Calculated properties

DFT (r2SCAN) gives ScZrSnC (space group P-3m1) an imaginary part of the interband dielectric function at 3 eV of 12 and an imaginary part of the interband dielectric function at 5 eV of 9.5. HSE06 + spin-orbit coupling gives p-type conduction in rhombohedral Bi2Te3 a thermoelectric power (TEP) at 900 K with doping of 1e+19 per cubic centimetre of 33 μV/K, a thermoelectric power (TEP) at 900 K with doping of 1e+20 per cubic centimetre of 166 μV/K and a thermoelectric power (TEP) at 900 K with doping of 1e+21 per cubic centimetre of 117 μV/K. DFT (r2SCAN) gives Sc2Ni3PtGa2 (space group P3m1, trigonal) (remark: metallic, and in good metals electrons carry most of the heat) a bulk-to-shear modulus ratio of 2.96, a longitudinal acoustic velocity of 4.94 km s⁻¹, a shear-wave speed cs of 2.38 km s⁻¹, a Debye sound velocity vD of 2.68 km s⁻¹, a Debye temp. of 324 K and a minimum lattice thermal conductivity of 0.89 W/(m·K). DFT (r2SCAN) predicts that Ca2AlGeP (space group P2_1/m, monoclinic) has a Ca-projected ⟨ωph⟩ of 162 cm-1, an Al-projected ⟨ωph⟩ of 274 cm-1, a Ge-projected ⟨ωph⟩ of 144 cm-1 and a P-projected ⟨ωph⟩ of 225 cm-1. DFT (r2SCAN) predicts that NbNi8RhAl2 (space group P4/mmm, tetragonal) has a 4d-projected electron count per Nb site in the occupied bands of 4.2, a centre of gravity of the occupied Nb 4d states with respect to the Fermi energy of -3.60 eV, a 3d-projected electron count per Ni site in the occupied bands of 8.8, a centre of gravity of the occupied Ni 3d states with respect to the Fermi energy of -2.02 eV, a 4d-projected electron count per Rh site in the occupied bands of 8.3 and a centre of gravity of the occupied Rh 4d states with respect to the Fermi energy of -3.50 eV. DFT (r2SCAN) predicts that Mg3Rh2AuIn3 (space group P-62m, hexagonal) has a width of the hyperbolic region of 0.00 eV and an average interband ε₂ between 800 and 2500 nm of 35. r2SCAN with HSE06's shift gives amorphous Si75Al16Ge9 oxide (remark: a learned potential made the glass) a calculated Tauc gap of 6.195 eV and a refractive index at 633 nm of 1.501. r2SCAN+SOC gives the SrAu2Sn2(100) surface (space group P2_1/m, monoclinic) (9.5 Å thick film) (remark: doubtful) a DOS within ~0.2 eV of EF of 0.496 states/eV per atom. MACE-MPA-0 (machine-learned potential) predicts that Zr4N2TeSe (space group P-6m2, hexagonal) has a lowest zone-centre optic mode frequency (negative when imaginary) of 77.12 cm-1. DFT (r2SCAN) predicts that K2MgNp3O12 (space group C2/m) has a NN Np–O separation of 1.85 Å, a NN Mg–O separation of 2.04 Å and a NN K–O separation of 2.83 Å. DFT (r2SCAN) predicts that Zr2IrPt (space group Amm2, orthorhombic) has a bare conduction-electron plasma energy Ep of 4.48 eV, a smallest principal Drude plasma energy ħω_p of 3.75 eV, a lowest plasmon excitation energy of 13.72 eV, an αs (opaque sample) of 43 %, a daylight transmission at 10 nm thickness of 23 % and a width of the hyperbolic region of 0.00 eV. r2SCAN+U shifted to the HSE06 gap predicts that RbKUBr6 (space group P-31c, trigonal) has an ordinary refractive index at 589 nm of 1.70 and an index of refraction for c-polarized light (589 nm) of 1.69. DFT (r2SCAN) predicts that Sr2Ga7Al (space group P-4m2) has a density of states at the Fermi level of 0.18 per eV per atom. DFT (r2SCAN) predicts that YAu2 (space group I4/mmm, tetragonal) has an Y 4d contribution to N(EF) in states per eV per Y atom of 0.54 and an Au 5d contribution to N(EF) in states per eV per Au atom of 0.031. DFT (r2SCAN) gives Si11As4 (space group P-3m1, trigonal) a magnetic moment of 0.00 μB per atom. r2SCAN+U gives Sr2MgNpO6 (space group P21/c) an enthalpy of formation of -3.21 eV atom⁻¹. r2SCAN+U predicts that the ScCrF6(100) surface (space group Fm-3m, cubic) (outermost layer F, subsurface ScCrF4, from the bulk band edges) has a valence band maximum below the vacuum level of 8.97 eV. DFT (r2SCAN) predicts that BaAg2Sn2 (space group I4/mmm, tetragonal) has an imaginary part of the interband dielectric function at 0.5 eV of 30, an imaginary part of the interband dielectric function at 0.75 eV of 35, an imaginary part of the interband dielectric function at 1 eV of 26, an imaginary part of the interband dielectric function at 1.25 eV of 15, an imaginary part of the interband dielectric function at 1.5 eV of 11 and an imaginary part of the interband dielectric function at 2 eV of 9.4. DFT (r2SCAN) predicts that BaCaAu4 (space group P6/mmm, hexagonal) has an optical absorption per unit volume of a small spherical particle in water between 400 and 700 nm of 24 μm²/μm³ and an optical absorption per unit volume of a small spherical particle in water between 700 and 1350 nm of 12 μm²/μm³. SevenNet-0 (machine-learned potential) predicts that AgAu5In2 (space group I4/mmm) has an ω_max(Γ) of the simulation cell of 123.4 cm-1. DFT (r2SCAN) gives KNaCdO2 (space group C2/c, monoclinic) a K a-axis RMS displacement at 298 K of 0.193 Å, a root mean square displacement (RMSD) of K along the crystallographic b axis at 298 K of 0.188 Å, an rms thermal displacement of K atoms parallel to c at 298 K of 0.154 Å, a Na a-axis RMS displacement at 298 K of 0.113 Å, a root mean square displacement (RMSD) of Na along the crystallographic b axis at 298 K of 0.138 Å and an rms thermal displacement of Na atoms parallel to c at 298 K of 0.121 Å. DFT (r2SCAN) predicts that Sr7Y6SF30 (space group R-3, rhombohedral) has a CBM effective mass of 25.00 m_e. r2SCAN+rVV10 gives Ho(OH)2Cl (space group P2_1/m, monoclinic) (at 300 kelvin) a lattice thermal conductivity of 5.3 W/(m·K), an isotopically pure lattice thermal conductivity of 5.4 W/(m·K), a κL at 100 nm grain size of 3.8 W/(m·K), a lattice thermal diffusivity of 2.2 mm²/s and an isochoric volumetric heat capacity of 2.40 MJ/(m³ K). DFT (r2SCAN) gives PtAu (space group R-3m, rhombohedral) an imaginary part of the interband dielectric function at 3 eV of 9.7 and an imaginary part of the interband dielectric function at 5 eV of 5.5. DFT (r2SCAN) predicts that tetragonal zircon BiVO4 (space group I41/amd) has an atomic volume of 14.4 Å3/atom. Experimentally, BiVO4 (I41/amd) has a volume of 14.63 Å³/atom (diffraction). N12-SX predicts that In3Pb (space group Pm-3m, cubic) (remark: doubtful) has a DOS within ~0.2 eV of EF of 0.313 states/eV per atom and an average electron speed at the Fermi level of 13.61 10⁵ m/s. DFT (r2SCAN) gives BaNiSn3 (space group I4mm, tetragonal) a width of the hyperbolic region of 0.00 eV and an average interband ε₂ between 800 and 2500 nm of 31. DFT (r2SCAN) predicts that ZrPd4Au7 (space group P-1) has a Zr 4d contribution to N(EF) in states per eV per Zr atom of 0.82, a Pd 4d contribution to N(EF) in states per eV per Pd atom of 0.25 and an Au 5d contribution to N(EF) in states per eV per Au atom of 0.10. PET-OMAD-S (machine-learned potential) gives MgPd3Cu2 (space group P-3m1, trigonal) (+4.5% (10-10) biaxial strain) a total energy per atom referenced to zero strain of 31.85 meV atom⁻¹ and a direction-averaged in-plane stress σip (positive for tension) of 7.887 GPa. r2SCAN+U predicts that Tutton salt Cs2Mn(SeO4)2·6H2O has a Weiss constant θ of 0.14 K. r2SCAN+rVV10 with HSE06 band edges predicts that a native vanadium interstitial in β-V2O5 has an E_ZPL (hole capture, initial charge +4) of 2.02 eV, a Franck-Condon shift dFC for capture of a hole by a center of charge +4 of 0.69 eV, a mean phonon energy ħω for hole capture at q = +4 of 90 meV, a lower limit of the Huang-Rhys parameter for hole capture at q = +4 of 7.6, a classical NMP hole-capture barrier (initial charge state +4) of 0.65 eV and a peak emission energy Eem for hole capture at charge +4 (if radiative) of 1.34 eV. HSE06+D3 predicts that TlInSe2 (space group R3m, rhombohedral) has a calculated band gap Eg of 0.67 eV. Experiment gives TlInSe2 (I4/mcm) a band gap of 1.22 eV (single crystal, 300 K, indirect).